Co2TaAl (space group P4/mmm) was studied in r2SCAN meta-GGA, where its formation energy equals -0.37 eV/atom.

Ga₃Rh₄Co (space group Pmmm, No. 47) was studied in r2SCAN meta-GGA, where its density equals 10.6 g/cm³.

Y2Pt9Zn (space group P4/mmm) was studied in r2SCAN meta-GGA, where its colour CIELAB (L*) equals 81, its colour CIELAB (a*) equals -3, its colour CIELAB (b*) equals -6 and its colour CIELAB (C*) equals 7.

Fr2SiS4 (space group C2/m) was studied in r2SCAN+rVV10, where its nearest neighbours (Si–S) equals 2.05 Å, its nearest neighbours (S–S) equals 2.10 Å and its nearest neighbours (Fr–S) equals 3.56 Å.

Bi₃GaBa (space group Pmn2₁, No. 31) was studied in r2SCAN+rVV10, where its mean Bader charge (Ba) equals 1.27 e, its mean Bader charge (Ga) equals -0.06 e and its mean Bader charge (Bi) equals -0.40 e.

PbHgYb (space group P6₃/mmc, No. 194) was studied in r2SCAN meta-GGA, where its mean Bader charge (Yb) equals 1.30 e, its mean Bader charge (Hg) equals -0.75 e and its mean Bader charge (Pb) equals -0.54 e.

Within r2SCAN meta-GGA, Ni3AuSn2Sb (space group Cm) (+3% biaxial strain in the (001) plane) is found to have a lattice constant a of 12.37 Å, a lattice constant b of 4.164 Å, a lattice constant c of 5.159 Å, a density of 9.693 g/cm³, a mean distance to the nearest neighbour of 2.576 Å and a shortest distance from Au to its first shell of neighbours of 2.581 Å.

InAuCa (space group P-6m2, No. 187) was studied in r2SCAN meta-GGA, where its volume equals 24.2 Å³/atom. In the lab, InAuCa (Pnma) shows a volume of 23.72 Å³/atom (diffraction).

Within HSE06 hybrid DFT, ReCsH₂Cl₈ (space group P-1, No. 2) is found to have a calculated band gap of 1.27 eV.

MnYSr₂S₅ (space group Cmc2₁, No. 36) was studied in r2SCAN meta-GGA, where its mean on site force constant (Sr) equals 66 N/m, its mean on site force constant (Y) equals 134 N/m, its mean on site force constant (Mn) equals 163 N/m and its mean on site force constant (S) equals 92 N/m.

Within r2SCAN meta-GGA, BSO4F (space group P3) is found to have an electronic permittivity of 2.14, a lowest optical vibration at Γ of 212 cm⁻¹ and a highest vibration at Γ, with the longitudinal shift of 1457 cm⁻¹.

Ir₂TaZrLa (space group I-4m2, No. 119) was studied in r2SCAN meta-GGA, where its formation energy equals -0.78 eV/atom.